Simulation summary

Q: What does r2SCAN+rVV10 give for Li5Bi6 (Immm, No. 71)?
A: The enthalpy of formation is -0.34 eV per atom.

Q: What does PBE give for CsLiIr2Se4 (P6_3/mmc, No. 194)?
A: The enthalpy of formation is -0.56 eV per atom.

Q: What does r2SCAN give for NaPt3B (P6/mmm)?
A: The enthalpy of formation is -0.51 eV per atom.

Q: What does PBE give for LaCdAl (Imma, No. 74)?
A: The enthalpy of formation is -0.39 eV per atom.

Task: estimate the LDA result for NiPt3Al4 (Im-3m, No. 229).
Answer: enthalpy of formation -0.86 eV per atom

Task: estimate the r2SCAN result for NaLaTi2O6 (Cmcm, No. 63).
Answer: enthalpy of formation -3.28 eV per atom

Q: What does r2SCAN give for KMn4Sb2As (P4/mmm)?
A: The enthalpy of formation is -0.41 eV per atom.

Task: estimate the PBE result for CsTl4F5 (I4/mmm, No. 139).
Answer: enthalpy of formation -1.88 eV per atom

Q: What does r2SCAN give for BaSn(BO3)2 (P6_3/m, No. 176)?
A: The enthalpy of formation is -2.61 eV per atom.

Q: What does r2SCAN+rVV10 give for NaSrSb (P4/nmm, No. 129)?
A: The enthalpy of formation is -1.00 eV per atom.

Task: estimate the PET-OMat-S (machine-learned potential) result for YRu4Al8 (I4/mmm).
Answer: enthalpy of formation -0.54 eV per atom

Q: What does r2SCAN give for SmGa (Cmcm, No. 63)?
A: The enthalpy of formation is -0.72 eV per atom.

Q: What does r2SCAN+U give for Na2CoCl4 (Fd-3m)?
A: The enthalpy of formation is -1.63 eV per atom.

Task: estimate the optB86b-vdW result for ScLiGe (P6_3mc, No. 186) (remark: doubtful: it includes the strain energy of another functional's geometry).
Answer: enthalpy of formation -0.68 eV per atom

Task: estimate the r2SCAN result for ScPtP (P-6m2, No. 187).
Answer: enthalpy of formation -1.34 eV per atom

Q: What does r2SCAN give for Li2ScGaO4 (I-4m2, No. 119)?
A: The enthalpy of formation is -2.67 eV per atom.

Q: What does r2SCAN+rVV10 give for LiScTe2 (R-3m)?
A: The enthalpy of formation is -1.38 eV per atom.

Q: What does r2SCANh give for Hf7Sn3O20 (P2/c)?
A: The enthalpy of formation is -3.22 eV per atom.

Task: estimate the HSE06 result for Zn2SiO4 (I-42d).
Answer: enthalpy of formation -2.15 eV per atom
As measured, Zn2SiO4 (R-3) has a formation enthalpy of -1636.7 kJ/mol (298 K).

Q: What does r2SCANh give for LiCuO (I4/mmm, No. 139)?
A: The enthalpy of formation is -1.33 eV per atom.
When it is measured, the formation enthalpy is -391.1 kJ/mol (powder, 298 K, HCl solution calorimetry at room temperature).

Task: estimate the PBE result for BeMnSiO4 (I-4, No. 82).
Answer: enthalpy of formation -2.34 eV per atom

Task: estimate the r2SCAN+rVV10 result for Rb2PbO3 (Cmc2_1, No. 36).
Answer: enthalpy of formation -1.40 eV per atom

Task: estimate the PBEsol result for ZrSnS4 (I-4, No. 82).
Answer: enthalpy of formation -0.73 eV per atom

Task: estimate the r2SCAN result for NbPt5Si (P4/mmm, No. 123).
Answer: enthalpy of formation -0.72 eV per atom